Computed values

Calculations on TaNbF8 (tantalum niobium fluoride) (#65) with MS0 (remark: doubtful: it includes the strain energy of another functional's geometry) yield a ΔH_mix relative to NbF4 (I4/mmm) and TaF4 (I4/mmm) of -34.45 meV/atom.
With r²SCAN, we obtain for TmAl2 intermetallic (#227) a Vzz at the Tm nucleus of 0.00 ×10²¹ V/m², a Vzz at the Al nucleus of 0.98 ×10²¹ V/m², a ηQ(Al) of 0.00, an abs(CQ) for Al of 3.49 MHz and a highest nuclear quadrupole resonance frequency of aluminum of 1.05 MHz.
With r²SCANh, we obtain for Dy2Mo3O12 (dysprosium molybdenum oxide) (#113) (remark: 4f moments left out) a total magnetic moment per atom of 0.00 μB per atom.
With r²SCAN with HSE06 band edges, we obtain for nitrogen substituting for sulfur in Mg3HgS4 (magnesium mercury sulfide) (#215) (under the most favorable growth conditions for the defect) an energy of formation for net charge +3 with the electron chemical potential at the VBM of 2.13 eV, an energy of formation for net charge +2 with the electron chemical potential at the VBM of 2.84 eV, an energy of formation for net charge +1 with the electron chemical potential at the VBM of 3.33 eV, an energy of formation for net charge 0 with the electron chemical potential at the VBM of 4.39 eV and an energy of formation for net charge -1 with the electron chemical potential at the VBM of 5.24 eV.
With r²SCAN, we obtain for Mg6Cu16Si7 (magnesium copper silicide) (#225) a minimum Cu–Si interatomic distance of 2.36 Å and a minimum Mg–Cu interatomic distance of 2.78 Å.
Calculations on K2TlFeF6 (potassium thallium iron fluoride) (#14) with r²SCAN+U yield a minimum Fe–F interatomic distance of 1.95 Å, a minimum K–F interatomic distance of 2.62 Å and a minimum Tl–F interatomic distance of 2.65 Å.
Calculations on Co6Ir (P63/m) with r²SCAN yield a density of 11.44 g/cm³, an atomization energy per atom of 5.05 eV per atom and a Fermi-level density of states of 0.74 per eV per atom.
Calculations on a (0001)-oriented surface of Ga4HfSe6 (gallium hafnium selenide) (#166) with r²SCAN+D4 yield a surface energy of 0.12 J m-2.
With PBEsol, we obtain for Li2Ag2SeTe (#187) a V/N of 20.1 A^3/atom.
Calculations on a native silver interstitial in delafossite AgRhO2 with r²SCAN with HSE06 band edges yield a number of unpaired electrons per defect of charge +1 of 0.00 and a number of unpaired electrons per defect of charge 0 of 1.
With PBEsol, we obtain for ZnGeAs2 (#40) a V/N of 22.5 A^3/atom. As measured, ZnGeAs2 (I-42d) has a volume of 22.40 Å³/atom (diffraction).
With HISS, we obtain for MgB (R-3m) a density of states within about 0.2 eV of the Fermi energy of 0.164 states/eV per atom and an average vF of 8.880 10⁵ m/s.
Calculations on CsZn4P3 (cesium zinc phosphide) (#123) with r²SCAN yield a per-axis rms displacement of Cs atoms from equilibrium at 0 K of 0.048 Å, a per-axis rms displacement of Zn atoms from equilibrium at 0 K of 0.051 Å and a per-axis rms displacement of P atoms from equilibrium at 0 K of 0.052 Å.
With r²SCAN, we obtain for MgScZnIn intermetallic (#216) a heat of formation of -0.31 eV per atom.
Calculations on Y3Mg2Pd3In intermetallic (#38) with r²SCAN yield an imaginary part of the interband dielectric function at 3 eV of 8.4 and an imaginary part of the interband dielectric function at 5 eV of 5.9.
With TM, we obtain for RbFeO6Cl (#149) a direction-averaged hole mass mh (harmonic mean) of 1.950 mₑ and a largest local spin magnetic moment μ_spin of 1.623 μB.
Calculations on HgSnS (mercury tin sulfide) (#63) (under 1 GPa pressure) with r²SCAN+rVV10 yield a longest Hg bond length in the first coordination shell of 2.916 Å and a ΔV/V of -3.540 %.
Calculations on diamond-cubic Ge (Fd-3m) with r²SCAN+rVV10 yield a modulus of rigidity (G) of 55 GPa and a Young's modulus (Y) of 133 GPa. Experimentally, it has a shear modulus of 54.8 GPa and a Young's modulus of 131.1 GPa (298 K).
Calculations on BaCoAuP (barium cobalt gold phosphide) (#129) with r²SCAN + spin-orbit coupling yield a magnetic polarization J (spin only) of 0.10 T.
Calculations on CrCl3·6H2O (#167) with HSE06 yield a calculated Eg of 5.04 eV.
Calculations on NaAu(IO3)4 (#1) with r²SCAN yield a B/G of 1.52, a speed of sound (longitudinal) of 2.81 km s⁻¹, a transverse wave speed cT of 1.66 km s⁻¹, a mean sound velocity vm of 1.84 km s⁻¹, a characteristic Debye temperature Θ of 219 K and a minimal lattice thermal conductivity (k_min) of 0.55 W/mK.
Calculations on kesterite-type Cu2ZnSnS4 with derived from AMSET without the carriers' screening of phonons (r²SCAN's bands fitted to HSE06's, with spin-orbit coupling), and from the phonons' Boltzmann equation (r²SCAN) yield a peak p-type ZT at 600 K with the lattice thermal conductivity scaled from 300 K of 0.394.
Calculations on LiErGe (lithium erbium germanide) (#189) with r²SCAN + spin-orbit coupling (remark: The undoped crystal's own electrons and holes change the coefficient by 10 μV/K or more up to 10²⁰ per cm³ at 300 K, up to 10²⁰ at 600 K and up to 10²¹ at 900 K, and the second set's often at heavier doping and lower temperature too. Those values, of which some even have their sign reversed, hang on the overlap, and on giving electrons and holes the same relaxation time. r2SCAN can close a real gap. In the DFT code and without spin-orbit coupling, HSE06 gives these bands no gap) yield an undoped thermopower at 300 K with ∇T along a of 9 μV/K, an undoped thermopower at 600 K with ∇T along a of 28 μV/K, an undoped thermopower at 900 K with ∇T along a of 42 μV/K, a Seebeck coefficient Sc of the undoped material at 300 K of -56 μV/K, a Seebeck coefficient Sc of the undoped material at 600 K of -57 μV/K and a Seebeck coefficient Sc of the undoped material at 900 K of -53 μV/K.
Calculations on C14H18N4O4 (#14) with r²SCAN+rVV10 yield a formation energy relative to the convex hull of 159 meV/atom, an atomization energy per atom of 4.81 eV per atom and a density of 1.52 g/cm³.